DFT results

Q: What does PET-OMat-S (machine-learned potential) give for V2B3 (space group Cmcm) (+2% uniaxial strain along [100])?
A: The average volume per atom is 8 Å^3/atom.
Experiment gives unstrained V2B3 (Cmcm) a volume of 8.41 Å³/atom (diffraction).

Task: estimate the r²SCAN result for Ni₂AgIn₂ (space group P4/mbm).
Answer: average volume per atom 16 Å^3/atom

Task: estimate the TM result for Pb₂VO₄ (space group I4/mmm).
Answer: average volume per atom 14 Å^3/atom

Task: estimate the r²SCAN+rVV10 result for Mg₂Zn₂SiN₄ (space group P1̄).
Answer: average volume per atom 11 Å^3/atom

Task: estimate the GGA-PBEsol result for LiCl₃ (space group R3̄m).
Answer: average volume per atom 22 Å^3/atom

Q: What does PET-MAD-S 1.6 (machine-learned potential) give for CsPo (space group P63/mmc)?
A: The average volume per atom is 56 Å^3/atom.

Task: estimate the r²SCAN result for Mg2Pd (space group I4/mmm).
Answer: average volume per atom 18 Å^3/atom

Q: What does r²SCAN give for La2PdGe (space group Amm2)?
A: The average volume per atom is 27 Å^3/atom.